DFT results

PET-OMAD-S (machine-learned potential) predicts that LiF2H in R-3m (ε_biax = +4.5% in the (11-20) plane) has a V/N of 9.0 Å^3/atom.
DFT (r2SCAN) predicts that Sr2GaSbO6 in I4/m has a V/N of 12.2 Å^3/atom.
DFT (r2SCAN) predicts that Rh3Co in Pm-3m (+1.5% [110] uniaxial strain) (remark: doubtful) has a V/N of 13.4 Å^3/atom.
optB86b-vdW predicts that Kr in Fm-3m has a V/N of 45.5 Å^3/atom.
r²SCAN+rVV10 predicts that CaRuO4 in Pbcn has a V/N of 12.9 Å^3/atom.
DFT (PBEsol) predicts that MgIn in C2/m has a V/N of 22.9 Å^3/atom. Experiment gives MgIn (P4/mmm) a volume of 23.03 Å³/atom (diffraction).
r²SCAN+rVV10 gives PdRhTe6 in R-3 a V/N of 25.1 Å^3/atom.
DFT (r2SCAN) gives MgAl2B6 in P6/mmm a V/N of 8.7 Å^3/atom.
HSE06+D3 gives Ca(H2PO4)2·H2O in P-1 a V/N of 10.2 Å^3/atom. Measurements on it find a volume of 10.47 Å³/atom (diffraction).
DFT-LDA gives NbRhPtAg in I-4m2 a V/N of 15.1 Å^3/atom.
r²SCAN+rVV10 predicts that Ca3Al2O6 in R-3m has a V/N of 13.6 Å^3/atom. In the lab, Ca3Al2O6 (Pm-3m) shows a volume of 13.43 Å³/atom (diffraction).
hybrid DFT (HSE06) gives LaAlSn in P-6m2 a V/N of 26.5 Å^3/atom.
r²SCAN+U+rVV10 predicts that Cs2VBr4 in I4/mmm has a V/N of 35.4 Å^3/atom.
r²SCAN+rVV10 predicts that Ag2Cu2O2(SeO3) in P-1 has a V/N of 12.9 Å^3/atom.
hybrid DFT (HSE06) predicts that InGa2P2As in P1 has a V/N of 22.9 Å^3/atom.
PET-OMAD-S (machine-learned potential) predicts that ZrTaIr2 in P4/mmm has a V/N of 16.4 Å^3/atom.
r²SCAN+U+rVV10 predicts that orthorhombic LaFeO3 has a V/N of 12.1 Å^3/atom. In experiments on it, the volume is 12.11 Å³/atom (diffraction).
mBEEF predicts that CdIn2HfO6 in P-6m2 has a V/N of 14.1 Å^3/atom.
r²SCAN+rVV10 predicts that C15H16N2O6 in P2_1 has a V/N of 9.0 Å^3/atom.
DFT (r2SCAN) gives LiAg2US4 in P2/m a V/N of 19.9 Å^3/atom.
DFT (r2SCAN) predicts that Co7Ge in Pmm2 has a V/N of 11.0 Å^3/atom.
MACE-MPA-0 (machine-learned potential) gives CrFeCoRu in Pmm2 (2:2 superlattice) a V/N of 11.8 Å^3/atom.
r²SCAN+U gives Tl2Cu2NiF6 in C2/m a V/N of 14.9 Å^3/atom.
MACE-MPA-0 (machine-learned potential) gives CsYbBr3 in Pm-3m a V/N of 38.0 Å^3/atom.
HSE06+D3(BJ) gives TiSn3SSe7 in P3m1 (at p = 3 GPa) a V/N of 21.9 Å^3/atom.
revPBE predicts that CaCuP2O7 in P2_1/c has a V/N of 12.8 Å^3/atom. When it is measured, the volume is 11.77 Å³/atom (diffraction).
HISS predicts that Mg4Pt2GaSi in P-6m2 has a V/N of 17.1 Å^3/atom.
rVV10 predicts that Mg2CdZnO4 in Pmmm has a V/N of 11.0 Å^3/atom.
r²SCAN+D4 predicts that infinite-layer LaNiO2 has a V/N of 13.0 Å^3/atom.
DFT (r2SCAN) predicts that Sc2RuCuGa4 in Amm2 has a V/N of 16.3 Å^3/atom.
DFT (r2SCAN) gives Ga2TiO2 in P21 a V/N of 14.9 Å^3/atom.
DFT (r2SCAN) gives Ba5Ga3 in I4/mcm a V/N of 40.6 Å^3/atom.